Computed values

Within r2SCAN, monoclinic ErSO₅H [P2₁/c, monoclinic] is found to have a shear modulus of 44.7 GPa, a Young's modulus of 112 GPa, a Poisson ratio of 0.25, a density of 5.40 g/cm³, a hydrostatic bulk modulus of 72.7 GPa and a universal anisotropy index of 0.45. Within r2SCAN, rhombohedral Ga₃Co₅Mn₂ [R3̄m, rhombohedral] is found to have a plasma frequency of 2.84 eV, a rms Fermi velocity of 2.91 ×10⁵ m/s, a resistivity times mean free path of 19.8 ×10⁻¹⁶ Ω m², a lowest plasma frequency of 0.38 eV, a highest plasma frequency of 3.46 eV and a resistivity times mean free path along best axis of 13.3 ×10⁻¹⁶ Ω m². cubic CdNi₄Tb [F4̄3m, cubic] was studied in r2SCAN, where its mean Bader basin volume (Tb) equals 14.9 Å³, its mean Bader basin volume (Ni) equals 13.2 Å³ and its mean Bader basin volume (Cd) equals 16.8 Å³. La2Zr2O7 [C2/m] was studied in r2SCAN, where its highest polar longitudinal frequency equals 832 cm-1. CCTO (calcium copper titanate) was studied in r²SCAN+U, where its bulk modulus equals 227 GPa. Experimentally, CaCu3Ti4O12 (Im-3) has a bulk modulus of 212 GPa (powder, energy-dispersive X-ray diffraction to 46 GPa at room temperature). Within r²SCAN+rVV10 shifted to the HSE06 gap, triclinic C₂₆H₂₈CoF₂N₄O₁₀ [P1̄, triclinic] is found to have an onset of direct absorption at 1 per μm of 4.82 eV, a calculated onset above band gap of 0.55 eV, an onset of direct absorption at 10 per μm of 6.48 eV, a direct absorption at 589 nm of 0.00 per μm and an efficiency of an ideal solar cell 0.5 μm thick by direct absorption of 0.0 %. Within r2SCAN, orthorhombic HgSO₄ (mercuric sulfate) [Pmn2₁, orthorhombic] (remark: signs depend on the cell's orientation) is found to have a piezoelectric strain coefficient (d15) of -29.4 pC/N, a piezoelectric strain coefficient (d24) of -3.8 pC/N, a piezoelectric strain coefficient (d31) of -7.0 pC/N, a piezoelectric strain coefficient (d32) of -0.3 pC/N and a piezoelectric strain coefficient (d33) of 10.2 pC/N. Within r²SCAN+rVV10, Pt(111)/Zr-ended SrZrO₃(101) (orthorhombic perovskite structure) (remark: this method failed a lab check: a work of adhesion's change between two substrates) is found to have a work of separation of 1.45 J/m², a work of adhesion (at most twice the metal's surface energy) of 1.45 J/m² and a contact angle of 108 degrees. tetragonal AlFeCo₂ [P4/mmm, tetragonal] was studied in r2SCAN, where its interband ε2 (3 eV) equals 15 and its interband ε2 (5 eV) equals 5.9. Within r2SCAN, La3Pd2Ag9 [Immm] is found to have an interband ε2 (0.5 eV) of 86, an interband ε2 (0.75 eV) of 53, an interband ε2 (1 eV) of 39, an interband ε2 (1.25 eV) of 28, an interband ε2 (1.5 eV) of 17 and an interband ε2 (2 eV) of 11. tetragonal AlAgLa₆ [I4/mmm, tetragonal] was studied in r2SCAN, where its electrons per atom (filled shells, Al 3p) equals 2.0 and its band centre from the Fermi level (filled shells, Al 3p) equals -1.44 eV. rhombohedral In₂CoFe₄ [R3̄m, rhombohedral] (+0.75% uniaxial strain along [0001]) was studied in r2SCAN, where its density of states within about 0.2 eV of the Fermi level equals 0.589 states/eV per atom, its spin polarisation near the Fermi level equals -41.52 % and its largest spin moment on one atom equals 2.728 μB. Within r²SCAN+rVV10, orthorhombic CmBr₃ [Cmcm, orthorhombic] is found to have a calculated band gap with spin-orbit coupling of 2.58 eV. BaAg₅(112̄1) on Hf₂Te(100) was studied in r²SCAN+rVV10, where its work of separation equals 1.48 J/m², its shortest distance across equals 2.78 Å and its contact potential equals -0.78 eV. trigonal Ge₂As₂Te₅ [P3̄m1, trigonal] (-2.4% biaxial strain in the (10-10) plane) was studied in LDA, where its lowest optical phonon at the zone centre (negative if imaginary) equals -42.44 cm⁻¹. monoclinic Sn₂OF₂ [C2/m, monoclinic] was studied in r²SCAN+rVV10, where its mean Bader basin volume (Sn) equals 22.7 Å³, its mean Bader basin volume (O) equals 15.3 Å³ and its mean Bader basin volume (F) equals 14.6 Å³. Within r2SCAN, rhombohedral AlCu₂NiSc₄ [R3̄m, rhombohedral] is found to have an absorption of a small sphere in water (400 to 700 nm) of 19 μm²/μm³ and an absorption of a small sphere in water (700 to 1350 nm) of 9.3 μm²/μm³. F-43m AlAs(110) on Pna21 CdP2(100) was studied in r²SCAN+rVV10, where its work of separation equals 0.49 J/m², its shortest distance across equals 2.43 Å and its interface dipole equals 0.47 eV. half-Heusler yttrium platinum antimonide (on the r2SCAN structure) was studied in DD-RSH-CAM (remark: without spin–orbit coupling, which may invert its bands), where its calculated band gap equals 0.66 eV. In experiments on it, the band gap is 0.16 eV (high-temperature resistivity). Mobile electrons in hexagonal Ca₃C₃Se [P6̄m2, hexagonal] was studied in HSE06 + SOC, where its Seebeck coefficient at 600 K (doping 1e+18 per cm³) equals -737 μV/K, its Seebeck coefficient at 600 K (doping 1e+19 per cm³) equals -538 μV/K, its Seebeck coefficient at 600 K (doping 1e+20 per cm³) equals -341 μV/K and its Seebeck coefficient at 600 K (doping 1e+21 per cm³) equals -148 μV/K. triclinic AuY₇O₁₂ [P1, triclinic] (middle pair) was studied in PBEsol (remark: doubtful: two programs disagree under PBEsol), where its interaction energy of the pair (negative for attraction) equals -1.668 eV. CaSi2 [P6/mmm] (on the lattice of BaSi2) was studied in PBEsol, where its density of states within about 0.2 eV of the Fermi level equals 0.543 states/eV per atom. Within r²SCAN+U, tetragonal Fe₂Ba₂As₄O₁₁ [I4/mcm, tetragonal] is found to have an energy of formation of -1.99 eV/atom. Within r²SCAN+rVV10, monoclinic Rb₃GeS₃ [C2/m, monoclinic] is found to have an elastic constant (C46) of -2.3 GPa.